DFT results

Compound  Symmetry  Case  Theory  Remark  Result  measured
Hf3Pt2S7Se3  P3m1  -  HSE06+D3  doubtful: two programs disagree under rev-vdW-DF2  calculated minimum direct energy gap 1.595 eV  -
monoclinic GaAl₃P₃Sb  No. 8  -  LDA  -  calculated minimum direct energy gap 0.305 eV  -
monoclinic SnPb₂SiO₈  No. 10  -  HSE06  -  calculated minimum direct energy gap 1.635 eV  -
Ag2O3  Fdd2  -1% biaxial strain in the (100) plane  GW (G0W0@HSE06)  -  calculated minimum direct energy gap 2.033 eV  -
monoclinic Al₂InGa₅As₇Sb  No. 6  +1% strain along [001], no Poisson relaxation  HSE06  doubtful: the result may owe much to the strain of another method's geometry  calculated minimum direct energy gap 0.284 eV  -
tetragonal Zn₂GeSiN₄  No. 82  -  PBEsol+D3(BJ)  -  calculated minimum direct energy gap 2.560 eV  -
tetragonal dilithium peroxide  No. 136  -2% isotropic strain within the (001) plane  RS-DDH  -  calculated minimum direct energy gap 7.998 eV  unstrained LiO (P63/mmc): optical gap = 3.0 eV (powder, 295 K, UV/Vis diffuse reflectance)
C12H12N2Te2  P-1  at 2 GPa  r2SCAN+D3(BJ)  doubtful: the cell isn't fully relaxed  calculated minimum direct energy gap 1.405 eV  -
monoclinic Ba₂MgCdZn₂Se₆  No. 12  -  optB88-vdW  -  calculated minimum direct energy gap 1.901 eV  -
rhombohedral CdZn₆Te₇  No. 160  -  DD-r2SCANH  -  calculated minimum direct energy gap 2.183 eV  -
monoclinic TeSe₅  No. 5  (100) face, 5.3 Å thick film  LDA  -  calculated minimum direct energy gap 0.767 eV  -
tetragonal Pb₄S₂SeTe  No. 99  -  SCAN  -  calculated minimum direct energy gap 0.748 eV  -
monoclinic Rb₂Si₂Se₅  No. 15  (001) biaxial strain, ε∥ = -3.6%, ε⊥ = 0  HSE06  -  calculated minimum direct energy gap 3.590 eV  -
triclinic Zr₂PdS₆  No. 2  lattice parameters set to Ti₂PdS₆ values  HSE06+D3  -  calculated minimum direct energy gap 0.862 eV  -
monoclinic AuBO₂  No. 15  -  r2SCAN+rVV10  -  calculated minimum direct energy gap 2.006 eV  -
rhombohedral ordered Sn₀.₃₇₅Si₀.₆₂₅  No. 160  -  r2SCAN  -  calculated minimum direct energy gap 0.218 eV  -
In2S3  C2/m  +3% biaxial strain in the (001) plane, other dimensions held  AM05  -  calculated minimum direct energy gap 1.048 eV  unstrained In2S3 (β, I41/amd): smallest direct gap = 2.03 eV (300 K, optical)
C40H42  P-1  -  LDA  -  calculated minimum direct energy gap 1.615 eV  C40H42 (P-1): optical gap = 2.47 eV (film, optical absorption onset)
Na4H3F  I4/mmm  -  PBEsol  -  calculated minimum direct energy gap 4.619 eV  -
LiGaSSe  I212121  -2% biaxial strain in the (010) plane  mBJ  -  calculated minimum direct energy gap 3.844 eV  -
tetragonal platinum(IV) fluoride  No. 109  -0.75% uniaxial strain parallel to [110]  r2SCAN  -  calculated minimum direct energy gap 1.797 eV  -
rhombohedral ordered Mg₀.₅Zn₀.₅O  No. 160  (0001) biaxial strain, ε∥ = +2%, ε⊥ = 0  WC  -  calculated minimum direct energy gap 1.533 eV  Mg0.5Zn0.5O (alloy, P63mc): band gap = 4.5 eV (film)
AgHg2TlSe2S2  Cm  -  HISS  -  calculated minimum direct energy gap 0.366 eV; directionally averaged hole effective mass (harmonic mean) 0.187 m0  -
monoclinic Cs₂Hg₂Te₃  No. 12  [100]–[010] shear strain: +1.5%  PBEsol  -  calculated minimum direct energy gap 0.248 eV  -
ScGaN2  Cm  +2% uniaxial strain along [010], other dimensions held  r2SCAN  -  calculated minimum direct energy gap 2.155 eV  -
Cs2AgCl7  I4/mmm  (010) surface, 15.1 Å film  r2SCAN  -  calculated minimum direct energy gap 1.001 eV  -
indium orthovanadate-V  -  -1% isotropic strain within the (100) plane  optB88-vdW  -  calculated minimum direct energy gap 1.743 eV  -
orthorhombic Ba₄YSbS₈  No. 65  -  HSE06  -  calculated minimum direct energy gap 1.287 eV  -
orthorhombic Ga₃PAsBi  No. 44  lattice parameters set to Ga₃PAsSb values  HSEsol  -  calculated minimum direct energy gap 0.459 eV  -
tetragonal Ba₃CaAg₄Se₂Te₂F₄  No. 107  -  HSE06  -  calculated minimum direct energy gap 1.946 eV  -
rhombohedral AgIn₂BiI₆  No. 146  -  PBEsol  -  calculated minimum direct energy gap 1.326 eV  -
antiperovskite Sr3SnO  Pm-3m  -  HSE06  -  calculated minimum direct energy gap 0.218 eV  -